DFT results

AlInPt2Mg4 in P-6m2, No. 187 by LDA => atomic volume 18.1 Å^3/atom
KPaAs2O8 in P-3m1, No. 164, O monovacancy (V(O)), defect at 2d (1/3, 2/3, 0.01), optimal synthesis conditions for its formation by r²SCAN with HSE06 band edges (remark: further charges may be stable; The perfect crystal gains by a distortion that a defect or a carrier set off in another calculation, so it is probably unstable at 0 K, and these numbers are for the undistorted form; Its formation energy is below zero at every Fermi level, so either the crystal takes up this defect in bulk, or a competing phase that would limit it isn't listed) => formation energy (charge +2, Fermi level at VBM) -2.49 eV, formation energy (charge +1, Fermi level at VBM) -1.46 eV, formation energy (charge 0, Fermi level at VBM) -0.39 eV
kesterite-type SnZnCu2Se4 by PBEsol => min. optical phonon freq. at Γ (imag. as negative) 58.90 cm-1, lattice thermal conductivity at room temperature, averaged over x, y and z 7.507 W/(m K), phonon thermal conductivity κph in the plane normal to c at room temperature 7.490 W/(m K), phonon thermal conductivity along the c-axis at room temperature 7.540 W/(m K), average lattice thermal conductivity of the isotopically pure crystal at room temperature 7.610 W/(m K) [experiment: thermal conductivity 3.3 W/(m K) (300 K), thermal conductivity 3.2 W/(m K)]
cubic MoBaO3(111) surface, Mo termination above BaO3 by r2SCAN => E_vac − EF 2.77 eV
TlAgMgSe2 in Cmme by r²SCAN+rVV10 => density of states effective mass for electrons 0.45 m_0, conduction band effective density of states Nc at room temperature 7.7e+18 cm^-3, energy separation between the two lowest conduction bands 0.34 eV, effective mass of holes 0.46 m_0, mh* (DOS) 0.48 m_0, NV (300 K) 8.2e+18 cm^-3
NbLi8Se6 in R-3, No. 148, double counting: fixed, bands: r2scan, kelvin: 600 by r²SCAN+DMFT at 600 K with a fixed double counting => spectral weight on magnetic ions normalised to the total at the poorer edge of the DMFT energy gap, assigned 0 if there is no gap or a broad band sets it 0.00 %
Sc2FePd in P4/mmm by r2SCAN => Sc 3d contribution to N(EF) in states per eV per Sc atom 0.57, Fe 3d contribution to N(EF) in states per eV per Fe atom 1.71, Pd 4d contribution to N(EF) in states per eV per Pd atom 0.12
Nb4NiC2 in Cmcm by r2SCAN => resistivity × MFP, worst axis 27.5 ×10⁻¹⁶ Ω m²
SrAgSn3 in Cmcm by r2SCAN => plasma frequency 5.24 eV, root-mean-square Fermi velocity 9.99 ×10⁵ m/s, interconnect figure of merit ρλ 19.5 ×10⁻¹⁶ Ω m², lowest free-carrier plasma energy 2.32 eV, maximum Drude plasma frequency 6.49 eV, ρλ along the most favorable axis 13.1 ×10⁻¹⁶ Ω m²
AgS in C2/m, No. 12 by optB86b-vdW => atomic volume 20.8 Å^3/atom
Ni2Ta3Hf in Fmm2, No. 42 by r2SCAN => plasma frequency 3.52 eV, root-mean-square Fermi velocity 2.69 ×10⁵ m/s, interconnect figure of merit ρλ 11.5 ×10⁻¹⁶ Ω m², lowest free-carrier plasma energy 3.22 eV, maximum Drude plasma frequency 3.68 eV, ρλ along the most favorable axis 10.4 ×10⁻¹⁶ Ω m²
Ta2Pb2O7(112) surface in Ima2, No. 46 by r²SCAN+rVV10 => specific surface energy 1.02 J m⁻²
FeInTeO6 in P42nm by r²SCAN+U => mean Fe spin magnetic moment including the spin polarization it induces 5 Bohr magnetons
CuCo3TiTa in R3m, No. 160 by PET-OMat-S (machine-learned potential) => atomic volume 12.7 Å^3/atom
In4Rb2O7 in P-31m, No. 162 by r2SCAN => E(VB) − E(VB−1) 0.00 eV
Bi4Pb2ZnMg in P4/mmm, No. 123, m/n superlattice, m = 1, n = 1 by HSE06 (remark: doubtful: it includes the strain energy of another functional's geometry) => formation energy per atom 0.06 eV/atom
CBr3F3Si in C2/m, No. 12 by r²SCAN+D3(BJ) (remark: doubtful) => harmonic average of the effective mass of holes over crystal directions 2.082 m_0
Pd8SbP2 in C2/m, No. 12 by r²SCAN+SOC => density of states within about 0.4 eV of the Fermi energy 0.367 states/eV per atom
CaRuSn4 in I4/mcm by r2SCAN => resistivity × MFP, worst axis 64.1 ×10⁻¹⁶ Ω m²
AsN2H6 in P-1, No. 2 by r²SCAN+rVV10 shifted to the HSE06 gap => 589 nm index of refraction with vibration direction approximately normal to (100) 0.79, refractive index (589 nm, 13° from c) 1.85, refractive index at 589 nm in a direction 26° from the b axis 2.14
Y3TeS2 in P-3m1, No. 164 by optB88-vdW => calculated bandgap 0.00 eV
VTi4Si3 in I4/mcm, No. 140 by r2SCAN => D(EF) 0.66 per eV per atom
Ga5Ni3Ge in P3m1, No. 156 by r2SCAN => rigidity modulus 43 GPa, elastic modulus 115 GPa
TeBiCl in P3m1, No. 156 by r²SCAN+D3(BJ) => elastic stiffness constant C33 24.49 GPa, elastic stiffness constant C44 10.02 GPa, isotropic Poisson ratio (VRH) 0.262
NaPb2BiCl8 in P2/m by r²SCAN+rVV10 => EFG Vzz (Na) 0.36 ×10²¹ V/m², asymmetry parameter of the electric field gradient at Na 0.01, unsigned quadrupole coupling constant (QCC) of Na 0.914 MHz, highest Na NQR frequency 0.457 MHz, EFG Vzz (Pb) -7.30 ×10²¹ V/m², asymmetry parameter of the electric field gradient at Pb 0.62
Bi2SrTe4 in R-3m, No. 166 by r²SCAN+rVV10 => largest phonon frequency in the Brillouin zone 169 cm-1, highest zone-center longitudinal optical phonon frequency 169 cm-1, average phonon wavenumber 87 cm-1, θD (from mean phonon frequency) 167 K, maximum phonon gap 0 cm-1, vibrational zero-point energy 16.2 meV/atom
CeMoO4Cl in Pc by SCAN => spin moment of cerium 0.90 Bohr magnetons, spin moment of molybdenum 0.03 Bohr magnetons
MnK2O4 in Pnma, No. 62 by r²SCAN+U => net magnetic moment μ 0.14 μB per atom
MoV in Imma, No. 74 by r2SCAN => hyperbolic bandwidth 0.00 eV, mean ε2 over 800–2500 nm (interband only, no Drude term) 54
CdKSbBr6 in P312, No. 149 by LDA => average electron effective mass 0.72 m_0
Mg3Li12Si4 in I-43d, No. 220 by r2SCAN => stiffness matrix element C11 79.4 GPa, stiffness matrix element C12 18.3 GPa, stiffness matrix element C44 42.8 GPa
Cs3KRe2O8 in C2/m by HSE06 => magnitude of the largest Re magnetic moment within atomic spheres 0.31 Bohr magnetons